{"formula": "ZrGeO4", "sg": "I41/amd", "xc": "PET-OMAD-S (machine-learned potential)", "mean linear thermal expansion coefficient at 300 K [10⁻⁶/K]": 2.719, "mean Grüneisen parameter at 300 K": 0.609, "heat capacity at constant pressure at 300 K [J/(mol K)]": 110.58, "entropy at 298.15 K [J/(mol K)]": 105.84}
{"formula": "post-perovskite CaPtO3", "xc": "DFT (PBEsol)", "mean linear thermal expansion coefficient at 300 K [10⁻⁶/K]": 7.514, "mean Grüneisen parameter at 300 K": 1.336, "heat capacity at constant pressure at 300 K [J/(mol K)]": 95.60, "entropy at 298.15 K [J/(mol K)]": 90.90, "observed": "Grüneisen parameter 1.16 (291 K, expansion and compression by neutron powder diffraction)"}
{"formula": "InGaTe5", "sg": "I-4, #82", "xc": "PET-OMAD-S (machine-learned potential)", "mean linear thermal expansion coefficient at 300 K [10⁻⁶/K]": 7.785, "thermal expansion coefficient across the c axis at 300 K [10⁻⁶/K]": 3.817, "thermal expansion coefficient along the c axis at 300 K [10⁻⁶/K]": 15.72, "mean Grüneisen parameter at 300 K": 0.424, "heat capacity at constant pressure at 300 K [J/(mol K)]": 170.59, "entropy at 298.15 K [J/(mol K)]": 320.46}
{"formula": "Bi2O2Te", "sg": "Fmmm, #69", "xc": "DFT (PBEsol)", "mean linear thermal expansion coefficient at 300 K [10⁻⁶/K]": 17.51, "mean Grüneisen parameter at 300 K": 2.163, "heat capacity at constant pressure at 300 K [J/(mol K)]": 117.90, "entropy at 298.15 K [J/(mol K)]": 180.65}
{"formula": "Ag3Sn", "sg": "Pm-3m, #221", "xc": "DFT (PBEsol)", "mean linear thermal expansion coefficient at 300 K [10⁻⁶/K]": 20.77, "mean Grüneisen parameter at 300 K": 2.779, "heat capacity at constant pressure at 300 K [J/(mol K)]": 103.88, "entropy at 298.15 K [J/(mol K)]": 184.88, "observed": "Ag3Sn (Pmmn): linear thermal expansion coefficient 22.2 10⁻⁶/K (289 to 509 K), standard entropy 187.5 J/(mol K) (298.15 K, solid-state EMF at 327-427 K)"}
{"formula": "fcc Sr", "xc": "PET-OMAD-S (machine-learned potential)", "mean linear thermal expansion coefficient at 300 K [10⁻⁶/K]": 23.69, "mean Grüneisen parameter at 300 K": 1.049, "heat capacity at constant pressure at 300 K [J/(mol K)]": 25.25, "entropy at 298.15 K [J/(mol K)]": 53.64, "observed": "linear thermal expansion coefficient 22.5 10⁻⁶/K (298 K), Grüneisen parameter 1.1 (298 K, approximate), heat capacity 26.4 J/(mol K) (α, 300 K), standard entropy 54.4 J/(mol K) (298 K)"}
{"formula": "MgGeN2", "sg": "R-3m", "xc": "DFT (PBEsol)", "mean linear thermal expansion coefficient at 300 K [10⁻⁶/K]": 9.027, "mean Grüneisen parameter at 300 K": 1.663, "heat capacity at constant pressure at 300 K [J/(mol K)]": 74.32, "entropy at 298.15 K [J/(mol K)]": 59.12}
{"formula": "half-Heusler TiPtSn", "sg": "F-43m", "xc": "PET-OMAD-S (machine-learned potential)", "mean linear thermal expansion coefficient at 300 K [10⁻⁶/K]": 7.671, "mean Grüneisen parameter at 300 K": 1.644, "heat capacity at constant pressure at 300 K [J/(mol K)]": 71.34, "entropy at 298.15 K [J/(mol K)]": 101.70}